Computed values

Calculations on Zr4In2BN (P-3m1) with r²SCAN yield a computed E_gap of 0.00 eV.

With HSE06, we obtain for Y6Te2Se (C2/m) a computed E_gap of 0.00 eV.

With HSE12s, we obtain for GeBi2S2Te2 (R3m) a computed E_gap of 1.20 eV.

With r²SCAN, we obtain for Zn6STe5 (P3m1) (+1.5% (10-10) biaxial strain) a computed E_gap of 0.86 eV.

Calculations on wolframite-type scandium orthoniobate (P2/c) (+3% (001) biaxial strain) with r2SCAN0 yield a computed E_gap of 6.17 eV. When unstrained ScNbO4 (monoclinic wolframite-type, P2/c) is measured, the band gap is 4.8 eV (powder, UV-vis diffuse reflectance).

With N12-SX, we obtain for ordered Ga0.25Al0.75N (R3m) (at p = 12 GPa) a computed E_gap of 4.09 eV. When Ga0.25Al0.75N (alloy, wurtzite, P63mc) is measured, the band gap is 5.25 eV (film, 300 K, deep-UV photoluminescence).

With r2SCAN+U+rVV10, we obtain for SrCu2O3 (Cmmm) a computed E_gap of 1.69 eV.

Calculations on half-Heusler TiPtSn (F-43m) with HSE06 yield a computed E_gap of 1.31 eV.

With HSE06, we obtain for SrCa2HgF8 (Pmmm) a computed E_gap of 5.29 eV.

With WC, we obtain for W2CrFe (Fm-3m) a computed E_gap of 0.00 eV.

Calculations on SrNiCu2 (R-3m) with r²SCAN yield a computed E_gap of 0.00 eV.

With PBEsol, we obtain for the (10-10) surface of CaCuAs (P-62m) (17.5 Å film) a computed E_gap of 0.00 eV.

With r²SCAN, we obtain for MnPtZn4 (P2_1/m) a computed E_gap of 0.00 eV.

With evGW0@r2SCAN, we obtain for Ca2AuP (Cm) a computed E_gap of 0.99 eV.

With HSE06, we obtain for Rb3Dy2BiTe6 (C2/m) (remark: 4f levels left out) a computed E_gap of 2.67 eV.

Calculations on the (11-20) surface of MgHg3SeTe3 (R3m) (slab thickness = 6.8 Å) with HSE06 yield a computed E_gap of 1.69 eV.

With HSE06, we obtain for ordered Mg0.8Cd0.2Se (I-4) a computed E_gap of 3.20 eV.

With HSE06, we obtain for pyrite ferrous disulfide a computed E_gap of 2.23 eV.

Calculations on GaTe (R-3m) with G0W0 with spin-orbit coupling yield a computed E_gap of 1.01 eV. As measured, GaTe (layered, C2/m) has a band gap of 1.66 eV (300 K).

With r2SCAN+rVV10, we obtain for Cs2AcBiSe4 (P2/m) a computed E_gap of 1.97 eV.

With evGW0@r2SCAN, we obtain for Y3NbO7 (Cmcm) (+0.8% (001) biaxial strain) a computed E_gap of 5.04 eV.

With HSE06, we obtain for Pd2AlBi (P4/mmm) a computed E_gap of 0.00 eV.

With HSE06, we obtain for La4SnSb2Te (I-4m2) a computed E_gap of 0.00 eV.

With HSE06, we obtain for BaCuAl3 (I4mm) a computed E_gap of 0.00 eV.